Simulation summary

| crystal | space group | system | theory | result | expt. |
|---|---|---|---|---|---|
| B1 barium oxide | - | - | DFT (LDA) | νH 0.296; speed of sound (longitudinal, polycrystalline) 4.735 km/s; transverse wave speed cT in a polycrystalline solid 2.549 km/s; Debye temperature derived from elastic moduli 310.4 K | Poisson's ratio = 0.256 (rock salt, single crystal, 298 K, Hill average from single-crystal constants, ultrasonic pulse), longitudinal speed of sound = 4.523 km/s (rock salt, 298 K, adiabatic, Hill average of single-crystal constants, ultrasonic pulse), transverse speed of sound = 2.43 km/s (rock salt, 298 K, adiabatic, Hill average of single-crystal constants, ultrasonic pulse), Debye temperature = 320 K |
| fluorite-type strontium chloride | Fm3̄m | - | DFT (LDA) | νH 0.332; speed of sound (longitudinal, polycrystalline) 4.459 km/s; transverse wave speed cT in a polycrystalline solid 2.238 km/s; Debye temperature derived from elastic moduli 251.7 K | Poisson's ratio = 0.313 (fluorite, 300 K, Hill average of single-crystal constants, pulse ultrasonic elastic constants), longitudinal speed of sound = 4.152 km/s (fluorite, 300 K, isotropic Hill average from single-crystal constants, pulse ultrasonic elastic constants), transverse speed of sound = 2.168 km/s (fluorite, 300 K, isotropic Hill average from single-crystal constants, pulse ultrasonic elastic constants), Debye temperature = 238.4 K (fluorite, 300 K, from elastic constants, Hill average from single-crystal constants) |
| cubic mercuric fluoride | - | - | PET-OMAD-S (machine-learned potential) | νH 0.468; speed of sound (longitudinal, polycrystalline) 3.493 km/s; transverse wave speed cT in a polycrystalline solid 0.864 km/s; Debye temperature derived from elastic moduli 121.4 K | - |
| rock-salt lead selenide | Fm3̄m | - | DFT-PBEsol | νH 0.268; speed of sound (longitudinal, polycrystalline) 3.337 km/s; transverse wave speed cT in a polycrystalline solid 1.878 km/s; Debye temperature derived from elastic moduli 203.8 K | Poisson's ratio = 0.27 (polycrystal, PECS sintered), longitudinal speed of sound = 3200 m/s (300 K, ultrasonic pulse-echo), transverse speed of sound = 1760 m/s (NaCl type), Debye temperature = 141 K (rock-salt) |
| rock-salt potassium chloride | Fm3̄m | - | DFT-PBEsol | νH 0.272; speed of sound (longitudinal, polycrystalline) 3.969 km/s; transverse wave speed cT in a polycrystalline solid 2.221 km/s; Debye temperature derived from elastic moduli 235.6 K | Poisson's ratio = 0.29 (rocksalt), longitudinal speed of sound = 3.92 km/s (298 K), transverse speed of sound = 2.183 km/s (rock salt, single crystal, 297 K, Hill average of single-crystal elastic constants, resonance), Debye temperature = 230 K (low-temperature value) |
| RhCo | Pmmn | - | DFT (LDA) | νH 0.304; speed of sound (longitudinal, polycrystalline) 6.168 km/s; transverse wave speed cT in a polycrystalline solid 3.273 km/s; Debye temperature derived from elastic moduli 478.2 K | - |
| zinc-blende cadmium telluride | - | under 3 GPa | DFT-PBEsol | νH 0.394; speed of sound (longitudinal, polycrystalline) 3.409 km/s; transverse wave speed cT in a polycrystalline solid 1.425 km/s; Debye temperature derived from elastic moduli 151.0 K | CdTe (F-43m) at ambient pressure: Poisson's ratio = 0.4; CdTe (zincblende, F-43m) at ambient pressure: longitudinal speed of sound = 3.4 km/s (300 K), transverse speed of sound = 1.7 km/s (300 K), Debye temperature = 160 K (calorimetric, low-temperature limit) |
| rock-salt scandium phosphide | - | - | DFT-PBE | νH 0.233; speed of sound (longitudinal, polycrystalline) 7.381 km/s; transverse wave speed cT in a polycrystalline solid 4.357 km/s; Debye temperature derived from elastic moduli 541.2 K | - |
| Cu₃OI | Pm3̄m | - | DFT-PBEsol | νH 0.461; speed of sound (longitudinal, polycrystalline) 3.911 km/s; transverse wave speed cT in a polycrystalline solid 1.050 km/s; Debye temperature derived from elastic moduli 146.1 K | - |
| zinc-blende BeSe | F-43m | at 8 GPa | DFT (LDA) | νH 0.270; speed of sound (longitudinal, polycrystalline) 6.386 km/s; transverse wave speed cT in a polycrystalline solid 3.583 km/s; Debye temperature derived from elastic moduli 479.0 K | - |
| L12 LuAl₃ | Pm3̄m | - | PW91 | νH 0.192; speed of sound (longitudinal, polycrystalline) 5.274 km/s; transverse wave speed cT in a polycrystalline solid 3.258 km/s; Debye temperature derived from elastic moduli 405.0 K | - |
| zinc-blende indium phosphide | F4̄3m | uniaxial strain ∥ [001]: +3% | DFT-PBEsol | νH 0.286; speed of sound (longitudinal, polycrystalline) 4.750 km/s; transverse wave speed cT in a polycrystalline solid 2.600 km/s; Debye temperature derived from elastic moduli 293.1 K | unstrained InP (F-43m): Poisson's ratio = 0.292 (isotropic average of measured elastic constants); unstrained InP (zincblende, F-43m): longitudinal speed of sound = 5.13 km/s (300 K), transverse speed of sound = 3.1 km/s (300 K), Debye temperature = 321 K (0 K) |
| TiSiC2 | P3m1 | +1.5% uniaxial strain along [11-20] | DFT-PBEsol | νH 0.305; speed of sound (longitudinal, polycrystalline) 8.738 km/s; transverse wave speed cT in a polycrystalline solid 4.629 km/s; Debye temperature derived from elastic moduli 682.2 K | - |
| fluorite calcium fluoride | - | - | DFT-PBEsol | νH 0.292; speed of sound (longitudinal, polycrystalline) 6.652 km/s; transverse wave speed cT in a polycrystalline solid 3.603 km/s; Debye temperature derived from elastic moduli 505.0 K | Poisson's ratio = 0.29 (fluorite, isotropic polycrystal average), longitudinal speed of sound = 6800 m/s, transverse speed of sound = 3.664 km/s (fluorite, 298 K, Hill average of single-crystal constants, pulse ultrasonic), Debye temperature = 474 K (from Debye-type fit to thermal expansion) |
| rock-salt scandium nitride | Fm3̄m | - | DFT-PBEsol | νH 0.192; speed of sound (longitudinal, polycrystalline) 9.948 km/s; transverse wave speed cT in a polycrystalline solid 6.145 km/s; Debye temperature derived from elastic moduli 902.4 K | Debye temperature = 721 K |
| TiNbMo₂ | P2/m | - | DFT-PBEsol | νH 0.373; speed of sound (longitudinal, polycrystalline) 5.710 km/s; transverse wave speed cT in a polycrystalline solid 2.565 km/s; Debye temperature derived from elastic moduli 342.9 K | - |
| B2 YCu | - | - | DFT-PBEsol | νH 0.289; speed of sound (longitudinal, polycrystalline) 4.524 km/s; transverse wave speed cT in a polycrystalline solid 2.465 km/s; Debye temperature derived from elastic moduli 301.2 K | Poisson's ratio = 0.3 (from measured elastic constants); YCu (Pnma): Debye temperature = 260 K (calorimetric, calorimetry 2-80 K) |
| carobbiite (potassium fluoride) | - | - | DFT (LDA) | νH 0.294; speed of sound (longitudinal, polycrystalline) 5.105 km/s; transverse wave speed cT in a polycrystalline solid 2.759 km/s; Debye temperature derived from elastic moduli 354.7 K | Poisson's ratio = 0.28, longitudinal speed of sound = 4.651 km/s (rock salt, 298 K, Hill average of single-crystal constants, ultrasonic pulse), transverse speed of sound = 2.609 km/s (rock salt, 298 K, Hill average of single-crystal constants, ultrasonic pulse), Debye temperature = 335 K |
| α-germanium | - | - | PBE+D3 | νH 0.193; speed of sound (longitudinal, polycrystalline) 4.821 km/s; transverse wave speed cT in a polycrystalline solid 2.974 km/s; Debye temperature derived from elastic moduli 339.2 K | Poisson's ratio = 0.28, longitudinal speed of sound = 5.41 km/s, transverse speed of sound = 3.1 km/s (293 K), Debye temperature = 370 K (diamond, 0 K) |
| 3C-aluminum nitride | - | - | DFT-PBEsol | νH 0.253; Vickers hardness (empirical model) 18.05 GPa; speed of sound (longitudinal, polycrystalline) 10.55 km/s; transverse wave speed cT in a polycrystalline solid 6.069 km/s; Debye temperature derived from elastic moduli 916.8 K | AlN (P63mc): Poisson's ratio = 0.26, longitudinal speed of sound = 11 km/s, transverse speed of sound = 6.4 km/s (from the single-crystal elastic constants), Debye temperature = 1150 K (298 K); AlN (phase not stated): Knoop hardness = 12 GPa (1 kg load) |
| TiIn3N4 | Pm-3m | - | DFT-PBEsol | νH 0.293; speed of sound (longitudinal, polycrystalline) 6.357 km/s; transverse wave speed cT in a polycrystalline solid 3.441 km/s; Debye temperature derived from elastic moduli 499.8 K | - |
| MgZnO₂ | P4̄m2 | biaxial ε∥ = -2%, (100) plane | DFT-PBEsol | νH 0.373; speed of sound (longitudinal, polycrystalline) 6.685 km/s; transverse wave speed cT in a polycrystalline solid 3.005 km/s; Debye temperature derived from elastic moduli 446.2 K | - |
| VIr₃ | Pm3̄m | - | PET-OMAD-S (machine-learned potential) | νH 0.230; speed of sound (longitudinal, polycrystalline) 5.641 km/s; transverse wave speed cT in a polycrystalline solid 3.341 km/s; Debye temperature derived from elastic moduli 461.1 K | - |
| cubic cadmium selenide | F4̄3m | - | DFT-PBEsol | νH 0.366; speed of sound (longitudinal, polycrystalline) 3.591 km/s; transverse wave speed cT in a polycrystalline solid 1.652 km/s; Debye temperature derived from elastic moduli 182.0 K | CdSe (P63mc): Poisson's ratio = 0.37, longitudinal speed of sound = 3.68 km/s (polycrystal, 295 K, ultrasonic pulse-echo), transverse speed of sound = 1.54 km/s (300 K), Debye temperature = 181 K |
| Ca₃GeAs | Pm3̄m | - | PW91 | νH 0.256; speed of sound (longitudinal, polycrystalline) 4.677 km/s; transverse wave speed cT in a polycrystalline solid 2.677 km/s; Debye temperature derived from elastic moduli 276.1 K | - |
| NaCl-type potassium iodide | - | - | DFT-PBEsol | νH 0.285; speed of sound (longitudinal, polycrystalline) 2.524 km/s; transverse wave speed cT in a polycrystalline solid 1.384 km/s; Debye temperature derived from elastic moduli 131.0 K | Poisson's ratio = 0.3, longitudinal speed of sound = 2.623 km/s, transverse speed of sound = 1.387 km/s (rock salt, single crystal, 298 K, Hill average of single-crystal constants, ultrasonic pulse), Debye temperature = 129 K (from elastic constants, ultrasonic elastic constants at low temperature) |
| rock-salt ZnO | Fm-3m | - | DFT-PBE | νH 0.336; speed of sound (longitudinal, polycrystalline) 6.133 km/s; transverse wave speed cT in a polycrystalline solid 3.050 km/s; Debye temperature derived from elastic moduli 470.8 K | ZnO (P63mc): Poisson's ratio = 0.36 (polycrystal, 298 K), longitudinal speed of sound = 6350 m/s, transverse speed of sound = 2.945 km/s (300 K); ZnO (wurtzite, P63mc): Debye temperature = 416 K (calorimetric, low-temperature limit) |
| rock-salt rubidium iodide | - | - | DFT-PBEsol | νH 0.294; speed of sound (longitudinal, polycrystalline) 2.232 km/s; transverse wave speed cT in a polycrystalline solid 1.205 km/s; Debye temperature derived from elastic moduli 109.7 K | Poisson's ratio = 0.31 (polycrystal, 298 K), longitudinal speed of sound = 2.25 km/s (at 298 K), transverse speed of sound = 1.16 km/s (B1, polycrystal), Debye temperature = 115 K (calorimetric, fit at T near theta/2) |
| zinc-blende indium nitride | - | - | PET-OMAD-S (machine-learned potential) | νH 0.325; speed of sound (longitudinal, polycrystalline) 5.382 km/s; transverse wave speed cT in a polycrystalline solid 2.739 km/s; Debye temperature derived from elastic moduli 366.2 K | InN (wurtzite, P63mc): Debye temperature = 660 K (calorimetric, calorimetry) |
| zinc-blende beryllium sulfide | F4̄3m | - | DFT-PBEsol | νH 0.223; speed of sound (longitudinal, polycrystalline) 8.782 km/s; transverse wave speed cT in a polycrystalline solid 5.243 km/s; Debye temperature derived from elastic moduli 714.4 K | - |
| L12 YIn₃ | - | - | DFT-PBEsol | νH 0.291; speed of sound (longitudinal, polycrystalline) 3.697 km/s; transverse wave speed cT in a polycrystalline solid 2.007 km/s; Debye temperature derived from elastic moduli 231.7 K | - |
| zinc-blende tin carbide | - | - | PET-OMAD-S (machine-learned potential) | νH 0.241; speed of sound (longitudinal, polycrystalline) 5.880 km/s; transverse wave speed cT in a polycrystalline solid 3.435 km/s; Debye temperature derived from elastic moduli 450.7 K | - |